Crystal & Space group & Case & Functional & Remark & Result & experiment \\
\hline
Cmcm HfGe2(001) on P-3m1 AgScSe2(10-14) & - & - & r2SCAN+rVV10 & this method failed a lab check: work of separation & ideal work of separation (W$_{sep}$) 1.41 J m-2 & - \\
monoclinic FeNaSe$_3$V & P2$_1$/m & - & DFT (r2SCAN) & - & mean Na Bader volume 9.9 Å^3; mean Fe Bader volume 12.5 Å^3; mean V Bader volume 10.6 Å^3; mean Se Bader volume 30.9 Å^3 & - \\
tetragonal thallium tetrafluoroaluminate (TlAlF$_4$) & I4/mcm & - & DFT (r2SCAN) & - & energy separation between the two highest valence bands 0.00 eV & - \\
orthorhombic InLa$_3$Sn$_2$ & Pnma & - & DFT (r2SCAN) & - & maximum integrated spin magnetization within an atomic sphere 0.17 Bohr magnetons; splitting between spin-up and spin-down bands averaged over the top 1 eV of filled states 0.021 eV; avg. spin splitting (CBM to CBM + 1 eV) 0.021 eV; maximum spin polarisation of the current 36 %; E(best non-AM order) − E(best AM order) 2.4 meV per magnetic atom & - \\
hexagonal BeNi$_3$Sc$_2$(10$\bar{1}$2) & P6$_3$/mmc & no spin & DFT (r2SCAN) & - & E$_{surf}$ 1.9 J m-2 & - \\
triclinic F$_6$Rb$_3$Ru & P$\bar{1}$ & - & DFT (r2SCAN) & - & hole mass m$_h$ at 10° off the b-axis 37 m_0 & - \\
CoSn-type InNi(30$\bar{3}$1) & - & no spin & DFT (r2SCAN) & - & work function 4.3 eV & - \\
rhombohedral Co$_3$Si$_2$ & R$\bar{3}$m & on the lattice of Co3Ge2 & v2-sregTM & - & density of electronic states g(E) within roughly 0.2 eV on either side of the Fermi level 0.746 states/eV per atom; spin polarization near the Fermi level -48.52 %; maximum local spin moment 0.528 Bohr magnetons & - \\
hexagonal GeNb$_3$S$_6$ & P6$_3$/mcm & hole-type charge carriers & r2SCAN with spin–orbit coupling & The undoped crystal's own electrons and holes change the coefficient by 10 μV/K or more up to 10²¹ per cm³ at 300 K, up to 10²¹ at 600 K and up to 10²¹ at 900 K, and the second set's often at heavier doping and lower temperature too. Those values hang on the overlap, and on giving electrons and holes the same relaxation time. r2SCAN can close a real gap. HSE06 gives these bands no gap & thermopower at 600 K for a doping level of 1e+18 cm⁻³ 26 uV/K; thermopower at 600 K for a doping level of 1e+19 cm⁻³ 26 uV/K; thermopower at 600 K for a doping level of 1e+20 cm⁻³ 26 uV/K; thermopower at 600 K for a doping level of 1e+21 cm⁻³ 22 uV/K & - \\
rhombohedral Ta$_7$V$_6$ & R$\bar{3}$m & - & DFT (r2SCAN) & - & R at λ = 450 nm 61 %; R at λ = 550 nm 61 %; R at λ = 633 nm 60 %; R at λ = 650 nm 61 % & - \\
monoclinic BiSb$_5$ & Cc & - & r2SCAN+rVV10 & - & G-modulus 23.5 GPa; Young modulus 58.2 GPa; Poisson ratio 0.24; crystal density 7.16 g cm⁻³; bulk modulus under hydrostatic loading 33.3 GPa; universal elastic anisotropy index 3.0 & - \\
tetragonal Ga$_2$Ti$_9$Zn & P4/mmm & - & DFT (r2SCAN) & - & number of electrons in occupied 4p states per Ga atom 2.8; Ga 4p-band center vs. E$_F$ (occupied states) -2.60 eV & - \\
monoclinic Br$_3$HoNY & C2/m & - & r2SCAN+rVV10 & 4f levels left out & formation energy relative to the convex hull 3 meV/atom; crystal density 5.56 g cm⁻³ & - \\
Mn4Ni4GeSi3 & Pm & - & DFT (r2SCAN) & - & Bader partial charge averaged over Mn sites 0.69 e; Bader partial charge averaged over Ni sites -0.52 e; Bader partial charge averaged over Ge sites -0.42 e; Bader partial charge averaged over Si sites -0.09 e & - \\
monoclinic dysprosium disilicate (Dy$_2$Si$_2$O$_7$) & C2/m & - & hybrid DFT (HSE06) & - & total magnetic moment per atom 0.9 μB per atom & - \\
Ca3YZn4 & P4/mmm & (103) surface & DFT (r2SCAN) & perhaps lowered by a distortion & E$_{surf}$ 0.9 J m-2 & - \\
monoclinic O$_{19}$PbTa$_7$ & C2 & - & DFT (r2SCAN) & - & G-modulus 55 GPa; Young modulus 150 GPa & - \\
tetragonal LuSbSr & I4/mmm & - & DFT (PBEsol) & - & density of electronic states g(E) within roughly 0.2 eV on either side of the Fermi level 1.090 states/eV per atom; G$_H$ 26.23 GPa; aggregate Young's modulus Y (VRH) 65.95 GPa; c$_{11}$ 76.90 GPa; c$_{12}$ 32.13 GPa; c$_{13}$ 24.37 GPa & - \\
monoclinic gadolinium pyrosilicate (Gd$_2$Si$_2$O$_7$) & P2$_1$/c & - & hybrid DFT (HSE06) & - & calculated band gap 6.4 eV & - \\
amorphous Si66Ba18Al16 oxynitride with 59% N & - & - & r2SCAN+rVV10 & a learned potential made the glass & average Born dynamical charge of aluminum 2.68 e; average Born dynamical charge of barium 2.71 e; average Born dynamical charge of nitrogen -2.31 e; average Born dynamical charge of oxygen -2.01 e; average Born dynamical charge of silicon 3.06 e & - \\
triclinic Cd$_2$Hg$_2$PbSe$_5$ & P1 & neutral Va$_\text{Cd}$ defect (site 2 of 2), 30-atom cell, from the pure elements & PET-MAD-S 1.6 (machine-learned potential) & - & formation energy E$_f$ 2.5 eV & - \\
tetragonal H$_5$K$_3$Pd & P4/mbm & hole-type charge carriers & r2SCAN with spin–orbit coupling & - & thermopower at 300 K for a doping level of 1e+18 cm⁻³ 564 uV/K; thermopower at 300 K for a doping level of 1e+19 cm⁻³ 367 uV/K; thermopower at 300 K for a doping level of 1e+20 cm⁻³ 183 uV/K; thermopower at 300 K for a doping level of 1e+21 cm⁻³ 60 uV/K & - \\
orthorhombic CrF$_5$Sn & Immm & - & r2SCAN+U & - & unsigned on-site spin magnetic moment (Cr, w/ SOC) 2.40 Bohr magnetons & - \\
monoclinic CuF$_6$In & C2/m & - & r2SCAN+rVV10 & - & in-plane electron effective mass 12 m_0; electron effective mass m$_n$* (density of states) 17 m_0; N$_C$ (300 K) 1.8e+21 cm⁻³; spacing of the two lowest conduction bands in the spin channel of the CBM 0.00 eV; effective hole mass 11 m_0; hole mass m$_h$ along the layers 38 m_0 & - \\
tetragonal beryllium selenide (BeSe) & P4/nmm & -1% uniaxial strain along [100] & PET-OMAD-S+D3(BJ) (machine-learned potential) & - & minimum optical phonon frequency ω$_{min}$ at the Γ point (imaginary modes negative) 136.6 cm⁻¹ & - \\
monoclinic C$_{15}$H$_{11}$BrF$_3$NO$_2$S & P2$_1$ & - & hybrid DFT (HSE06) & - & calculated direct gap E$_g$^dir 4.66 eV; calculated E$_g$ (with SOC) 4.66 eV & - \\
Hf3Ge2P & Immm & - & DFT (r2SCAN) & - & real part of the relative permittivity at 633 nm 9.8; optical dielectric constant (imaginary part, 633 nm) 17 & - \\
cubic LaN$_2$ & Fm$\bar{3}$m & - & r2SCAN+SOC & - & cell volume per atom 17 A^3/atom & - \\
monoclinic BaF$_7$MgTi & P2$_1$/c & - & hybrid DFT (HSE06) & - & calculated direct gap E$_g$^dir 3.43 eV & - \\
monoclinic Ag$_3$CsSe$_2$ & C2/m & - & HSE06 with spin–orbit coupling & - & intrinsic Seebeck coefficient at 600 K -404 uV/K; intrinsic Seebeck coefficient at 900 K -292 uV/K & - \\
Ca3Ni2Zn7 & R-3m & - & DFT (r2SCAN) & - & unscreened plasma frequency 3.96 eV; root-mean-square Fermi velocity 4.41 ×10⁵ m/s; bulk resistivity × electron mean free path 15.5 ×10⁻¹⁶ Ω m²; minimum plasma frequency 3.73 eV; ω$_p$,max 4.37 eV; product of resistivity and electron mean free path along the most favourable axis 12.3 ×10⁻¹⁶ Ω m² & - \\
AlBO3 & Cc & - & DFT (r2SCAN) & - & cell volume per atom 11 A^3/atom & AlBO3 (R-3c): volume 7.91 Å³/atom (diffraction) \\